1. WZ gallium arsenide, valence-band holes: r2SCAN + spin-orbit coupling (remark: The undoped crystal's own electrons and holes change the coefficient by 10 μV/K or more up to 10¹⁸ per cm³ at 900 K, and the second set's often at heavier doping and lower temperature too. Those values hang on the gap, and on giving electrons and holes the same relaxation time. r2SCAN usually makes a gap too narrow. HSE06 gives these bands a gap of 1.23 eV) highest power factor over relaxation time (300 K) 4.2 ×10¹⁰ W/(m K² s), highest power factor over relaxation time (600 K) 16 ×10¹⁰ W/(m K² s), highest power factor over relaxation time (900 K) 33 ×10¹⁰ W/(m K² s)
2. Tl2TeS3 (space group Pnma): r2SCAN+rVV10 rms displacement along one axis at 0 K (Tl) 0.046 Å, rms displacement along one axis at 0 K (Te) 0.042 Å, rms displacement along one axis at 0 K (S) 0.062 Å
3. RuFeMn6 (space group Cmmm): DFT (r2SCAN) absorption of a small sphere in water (400 to 700 nm) 11 μm²/μm³, absorption of a small sphere in water (700 to 1350 nm) 3.9 μm²/μm³
4. C12H11IO (space group P-1): r2SCAN+rVV10 mean Bader charge (C) 0.03 e, mean Bader charge (H) 0.05 e, mean Bader charge (O) -1.10 e, mean Bader charge (I) 0.11 e
5. ScPd4In3 (space group I4/mmm): DFT (r2SCAN) elastic constant (C11) 203 GPa, elastic constant (C12) 73.9 GPa, elastic constant (C13) 120 GPa, elastic constant (C33) 159 GPa, elastic constant (C44) 67.5 GPa, elastic constant (C66) 21.6 GPa
6. Fe5ZnO8 (space group I-4m2): r2SCAN+U net magnetic moment 1.14 μB per atom [experiment: Zn0.5Fe2.5O4 (alloy, spinel, Fd-3m): saturation moment per atom = 0.829 μB]
7. bixbyite indium oxide, C-for-O substitution neighboring an Al-for-In substitution: PBE0 transition level above valence band (+4/+2) 2.65 eV
8. Mg2Cd3S5 (space group R3m), +1.5% biaxial strain in the (0001) plane, other dimensions held: DFT (r2SCAN) lowest optical phonon at the zone centre (negative if imaginary) 32.87 cm⁻¹, mean electronic relative permittivity 4.718, long-wavelength refractive index (mean over directions) 2.172, birefringence (extraordinary less ordinary index) -0.027
9. sodium diselenide (space group P63/mmc), Sb-for-Se substitution, site fraction 1/16: SevenNet-0 (machine-learned potential) substitution energy 1.00 eV
10. FeGeOTe (space group Pbcm): r2SCAN+rVV10 hole mass (along c) 0.11 m_e, hole mass (along b) 0.49 m_e, hole mass (along a) 2.0 m_e
11. W3V3B8 (space group Pmm2): DFT (r2SCAN) net magnetic moment 0.00 μB per atom
12. GaAlN2 (space group I-42d), (101) surface, ending in half a plane of N over Ga: DFT (r2SCAN) tensile surface stress averaged over directions -0.2 N/m
13. Ba20As11 (space group P-1): r2SCAN+rVV10 nearest neighbours (Ba–As) 3.22 Å
14. Cs3NaPb4 (space group Cmcm), (110) surface, ending in 2 Cs over Pb, from the bulk band edges: hybrid DFT (HSE06) surface electron affinity 1.44 eV
15. (100)-oriented Sc4SbTe3 surface (space group I4/mmm), 8.7 Å thick: hybrid DFT (HSE06) work function 3.15 eV
16. TlLuSe2O8 (space group P-3m1): hybrid DFT (HSE06) calculated least direct gap 6.01 eV, calculated band gap with spin-orbit coupling 5.51 eV, calculated least direct gap with spin-orbit coupling 5.93 eV
17. Zn3Si (space group P63/mmc): MACE-MPA-0 (machine-learned potential) lowest optical phonon at the zone centre (negative if imaginary) -29.08 cm⁻¹
18. Co12Zr2P7 (space group P-6): DFT (r2SCAN) energy of the cheapest swap of two unlike atoms 2.76 eV
19. HfNbSi (space group P4/nmm): DFT (r2SCAN) mean Bader charge (Hf) 1.36 e, mean Bader charge (Nb) 0.44 e, mean Bader charge (Si) -1.80 e
20. CuBS2(110) (I-42d)/MoSe2(0001) (P63/mmc) junction: r2SCAN+rVV10 work of separation 0.277 J/m², shortest distance across 3.34 Å, interface dipole -0.0820 eV
21. SnAcSbO6 (space group P-31c): DFT (r2SCAN) mean Bader basin volume (Ac) 22.9 Å³, mean Bader basin volume (Sn) 10.0 Å³, mean Bader basin volume (Sb) 9.0 Å³, mean Bader basin volume (O) 15.5 Å³
22. Co2Ho3Ge4 (space group C2/m): DFT (r2SCAN) bulk modulus 102 GPa
23. YCN2F (space group Cmcm): DFT (r2SCAN) mean electron effective mass 0.60 electron masses
24. SrP (space group C2/m): DFT (r2SCAN) volume 31.4 Å³ per atom [experiment: SrP (P-62m): volume = 28.14 Å³/atom (diffraction)]
25. Sn2NiInPd (space group P3m1): HISS (remark: without LO-TO splitting) highest zone-center phonon frequency 169 cm⁻¹
26. amorphous Si-Al-Ta-O (cation ratio Si:Al:Ta = 59:21:20): hybrid DFT (HSE06) (remark: a learned potential made the glass) calculated gap with tail states 4.791 eV
27. (111)-oriented Rh2Zr4N surface (space group Fd-3m): the study of adsorption in HSE06 (starting from r2SCAN's structures) adsorption energy of H by HSE06 -1.218 eV
28. CaYAgSe3 (space group P21/m): r2SCAN+rVV10 nearest neighbours (Ag–Se) 2.62 Å, nearest neighbours (Y–Se) 2.86 Å, nearest neighbours (Ca–Se) 2.99 Å
29. Cu2Pt3Ni3Co4 (space group I4/mmm): PBEsol+SOC density of states within about 0.4 eV of the Fermi level 1.063 states/eV per atom, largest spin moment on one atom 1.776 μB, largest orbital moment on one atom, in size 0.097 μB
30. AgBi2O3F (space group P21/m): r2SCAN+rVV10 bulk modulus 62 GPa
31. RbNa2Sn2Br7 (space group Imm2): r2SCAN+rVV10 mean Bader basin volume (Rb) 34.5 Å³, mean Bader basin volume (Na) 9.6 Å³, mean Bader basin volume (Sn) 22.7 Å³, mean Bader basin volume (Br) 41.6 Å³
32. GaLaBa2Se5 (space group P-1): r2SCAN+rVV10 shifted to the HSE06 gap calculated onset above band gap 0.67 eV, onset of direct absorption at 10 per μm 3.55 eV, direct absorption at 589 nm 0.00 per μm, efficiency of an ideal solar cell 0.5 μm thick by direct absorption 2.6 %